First-principles data

Fe3Rh12Pt in #123; DFT (r2SCAN); calculated energy gap including spin-orbit interaction: 0.00 eV
Ca6MnN5 in #193; r2SCAN shifted to the HSE06 gap; n(E ⊥ c) at 589 nm: 2.44; refractive index along the c axis at 589 nm: 2.58
Fe7Al in #139, Ga in dilute solid solution; DFT (r2SCAN) (remark: it replaces Al; with a chemical potential of -0.83 eV for the replaced atom); solution energy referenced to the solute's elemental chemical potential: -0.56 eV
La2Ir3PtAl4 in #115; DFT (r2SCAN); wavelength of the reflectance dip: 560 nm; reflectance at the local minimum of the reflection spectrum: 47 %
bismutocolumbite (bismuth niobate); hybrid DFT (HSE06); V/N: 14.0 Å^3/atom [experimental value: volume = 13.83 Å³/atom (diffraction)]
K2CoV2O7 in P-421m; r2SCAN+U; magnetic moment: 0.25 μB/atom
RbHgICl2 in #59; hybrid DFT (HSE06); calculated E_g: 3.33 eV
Mg2SnGeP4 in I-4, Mg vacancy, site 2a at 0 0 0; r2SCAN with HSE06 band edges; PL band width W(300 K) for electron capture by the -1 state: 0.29 eV
Rb2NaAlSb2 in Ibam; r2SCAN+rVV10 shifted to the HSE06 gap; n_∞: 2.66; electronic dielectric constant: 7.06; index of refraction n for 589 nm light: 3.36; Δn(λ → ∞): 0.166; birefringence at 589 nm: 0.288; threshold energy for direct absorption of 1 per micrometer: 2.07 eV
AgIn3P2Te2 in #115, hole transport; HSE06 with spin–orbit coupling; thermoelectric power (TEP) at 900 K with doping of 1e+18 per cubic centimetre: 140 μV K⁻¹; thermoelectric power (TEP) at 900 K with doping of 1e+19 per cubic centimetre: 483 μV K⁻¹; thermoelectric power (TEP) at 900 K with doping of 1e+20 per cubic centimetre: 309 μV K⁻¹; thermoelectric power (TEP) at 900 K with doping of 1e+21 per cubic centimetre: 133 μV K⁻¹
CsNbB2O6 in #31; at 0 K, r2SCAN; largest clamped electro-optic coefficient: 2.24 pm/V; clamped Pockels figure of merit n³r maximised over direction: 13.8 pm/V; maximum clamped n³r/ε (ε along the applied field): 1.30 pm/V
TlCrAsO6 in #5; DFT (r2SCAN); magnetic moment: 0.22 μB/atom
HfNi2Zn in #123; rVV10; lowest zone-center optical phonon frequency (negative if imaginary): 109.0 cm⁻¹
TaPd3 in Pmmn, on the lattice of TaNi3; EAM (force field); compression modulus: 673 GPa
LiB13C2 in #74, vacancy on the boron sublattice, Wyckoff 4e, fractional coordinates (0, 0.25, 0.86), defect formation energy minimized over allowed chemical potentials; r2SCAN with HSE06 band edges (remark: further charges may be stable); midgap formation energy: 1.52 eV
amorphous Al56Hf33Si11 oxynitride with 50% N; r2SCAN+rVV10 (remark: a learned potential made the glass); 300 K min. thermal conductivity (Cahill-Pohl): 1.1 W m⁻¹ K⁻¹; high-temperature limit of the Cahill-Pohl minimum thermal conductivity: 1.4 W m⁻¹ K⁻¹; P-wave velocity V_P: 6.05 km/s; shear-wave velocity V_S: 3.33 km/s